DFT results

PBEsol+DMFT gives a (100)-oriented surface of PtNi4Cu4 (No. 139) (slab thickness = 7.6 Å) a theoretical E_gap of 0.00 eV.
HSE06 gives TaV2CN2 (No. 8) (using the TaNb2CN2 cell parameters) a theoretical E_gap of 0.00 eV.
HSE06 gives a (10-11) slab of MgZr2 (thickness ≈ 14 Å) a theoretical E_gap of 0.00 eV.
DD-r2SCANH predicts that ZrO2 (P42/nmc) (-2% biaxial strain in the (100) plane) has a theoretical E_gap of 6.08 eV. When unstrained ZrO2 (tetragonal, P42/nmc) is measured, the band gap is 5.8 eV.
HSE06 gives Ni2P (No. 140) (at 8 gigapascals) a theoretical E_gap of 0.00 eV. Experiment gives Ni2P (P-62m) at ambient pressure a band gap of 0 eV (metallic, no gap).
LDA predicts that Sr2RhCoSi2 (P-4m2) (+3.6% biaxial strain in the (001) plane) has a theoretical E_gap of 0.00 eV.
TPSSh gives Cs2InBiI6 (No. 225) (under biaxial strain of -1.5% in the (111) plane) a theoretical E_gap of 0.90 eV.
PBEsol gives ZnSiN2 (No. 122) (biaxially strained by +1% in the (001) plane, cell otherwise fixed) a theoretical E_gap of 3.13 eV.
HSE06 predicts that AuInSe2 (P-1) has a theoretical E_gap of 1.58 eV.
HSE06 predicts that Ba2LaNbO6 (No. 225) has a theoretical E_gap of 4.53 eV.
B3LYP predicts that alunite (KAl3(SO4)2(OH)6) has a theoretical E_gap of 7.81 eV.
r2SCAN+rVV10 gives a (110)-oriented surface of HfCoNiGa (No. 216) (slab thickness = 8.5 Å) a theoretical E_gap of 0.00 eV.
HSE06 predicts that WHfTe4 (No. 8) (using the WVTe4 cell parameters) has a theoretical E_gap of 0.00 eV.
HSE06 predicts that K2Na2OBr2 (No. 139) has a theoretical E_gap of 3.29 eV.
PBEsol+DMFT predicts that InRu2Al3 (No. 123) has a theoretical E_gap of 0.00 eV.
HSE06 predicts that BaZn2F6 (No. 12) has a theoretical E_gap of 6.92 eV.
r2SCAN+rVV10 predicts that Ga3Bi5 (No. 164) has a theoretical E_gap of 0.00 eV.
r2SCAN gives ScMg2Cu9 (R-3m) a theoretical E_gap of 0.00 eV.
r2SCAN gives CaAg2As2 (No. 139) a theoretical E_gap of 0.00 eV.
HSE06 predicts that RhPSe (No. 198) (at 10 gigapascals) has a theoretical E_gap of 1.97 eV.
HSE06 predicts that YOF (No. 61) has a theoretical E_gap of 6.66 eV. Experimentally, YOF (R-3m) has a band gap of 7.2 eV (powder).
DD-RSH-CAM gives Hf3SiO8 (No. 121) a theoretical E_gap of 7.70 eV.
HSE06 gives Ba3OsN3 (No. 176) a theoretical E_gap of 0.49 eV.
HSE06 predicts that Cs3Ge2Br3Cl4 (No. 44) has a theoretical E_gap of 1.76 eV.
r2SCAN gives Nb12Ga3Sn (Pmmm) a theoretical E_gap of 0.00 eV.
HSE06 gives Ca2Ir4InGe3 (No. 115) (under uniaxial strain of -1.2% in the [001] direction) a theoretical E_gap of 0.00 eV.
HSE06 predicts that Ba2CuTi2F14 (No. 15) has a theoretical E_gap of 5.08 eV.
HSE06 gives MgPo (No. 216) a theoretical E_gap of 1.88 eV.
HSE06 gives Ba3HfRu2O9 (P63/mmc) a theoretical E_gap of 1.12 eV.
HSE06 gives Cs3InAs2 (No. 72) a theoretical E_gap of 1.18 eV.
HSE06 predicts that La3AsS6 (Cmc21) has a theoretical E_gap of 2.62 eV.
TASK predicts that Hg4ZnS4Se (No. 160) (using the Cd4ZnS4Se cell parameters) has a theoretical E_gap of 0.65 eV.